Simulation summary

According to r²SCAN, Re2BeSi3 in P4mm has a ΔEf of -0.4 eV per atom.

According to r²SCAN, the lithium mercury telluride Li2Hg2Te3 in Imm2 has a crystal density of 6.26 g/cm^3, an energy above the lowest-energy combination of other phases of 37 meV atom⁻¹ and a cohesive energy per atom of 2.15 eV per atom.

According to r²SCAN, RbIrSn2 in Cmcm has a phonon-limited resistivity along the most conductive direction at room temperature of 31.78 micro-ohm cm, a maximum-to-minimum directional resistivity ratio of 6.96, a phonon-limited resistivity at 77 K from the Ziman formula (r2SCAN) of 12.05 micro-ohm cm, a temperature coefficient of the phonon-limited resistivity at room temperature in r2SCAN of 0.342 % per K, an electron transport lifetime τtr at room temperature (Drude model, r2SCAN) of 6.9 fs and a ħω_p (r²SCAN) of 3.58 eV.

At the r²SCAN+rVV10 level, the cesium potassium copper oxide CsKCu2O2 in Amm2 shows a crystal density of 3.92 g/cm^3 and a cohesive energy per atom of 3.66 eV per atom.

At the GGA-PBEsol level, TiSi2C3 in I-4m2 (+1% biaxial strain in the (001) plane) shows a C13 of 135.6 GPa, a C33 of 304.4 GPa, a C44 of 74.54 GPa, an elastic strain energy of 2.215 meV atom⁻¹, an average in-plane normal stress (+ tensile, − compressive) of 3.249 GPa and a Poisson's ratio (Hill) of 0.305.

As measured, Mg (hcp, P63/mmc) at ambient pressure has a bulk modulus of 35.4 GPa (polycrystal). According to GGA-PBEsol, hcp Mg (at 1 GPa) has a bulk modulus B0 of 42 GPa.

Measurements on Cs2CdCl4 (I4/mmm) find a formation enthalpy of -1326 kJ/mol (powder, 298.1 K, solution calorimetry). At the r²SCAN+rVV10 level, K2NiF4-type Cs2CdCl4 in I4/mmm shows a ΔEf of -2.0 eV per atom.

At the HSE level, the calcium indium chloride CaInCl4 in C2/m shows a theoretical Eg of 1.9 eV.

In experiments on BaF2 (Fm-3m), the smallest direct gap is 11.0 eV (far-UV reflectance) and the density is 4.89 g/cm³ (undoped). According to PBE0, hexagonal BaF2 has a theoretical minimum direct band gap of 8.99 eV, a crystal density of 5.66 g/cm^3 and an energy above the lowest-energy combination of other phases of 134 meV atom⁻¹.

According to r²SCAN+rVV10, Be2P2O7 in C2/m has a crystal density of 2.31 g/cm^3, an energy above the lowest-energy combination of other phases of 20 meV atom⁻¹ and a cohesive energy per atom of 5.81 eV per atom.

According to Boltzmann transport with scattering in proportion to the density of states (r²SCAN's bands fitted to HSE06's, with spin-orbit coupling), the lead telluride PbTe in P63/mmc (temperature: 600, bands: hse06, doping: 20) has a Seebeck coefficient at 600 K and an electron concentration of 10²⁰ cm⁻³ with a scattering rate proportional to the density of states of 16 μV/K and a p-type Seebeck coefficient S (10²⁰ cm⁻³, 600 K, DOS-proportional scattering) of -69 μV/K.

As measured, K3Ta3O6(BO3)2 (P-62m) has a density of 5.61 g/cm³ (single crystal, measured density). According to GGA-PBE, K3Ta3O6(BO3)2 in P-62m has a crystal density of 5.39 g/cm^3, an energy above the lowest-energy combination of other phases of -18 meV atom⁻¹ and a cohesive energy per atom of 6.49 eV per atom.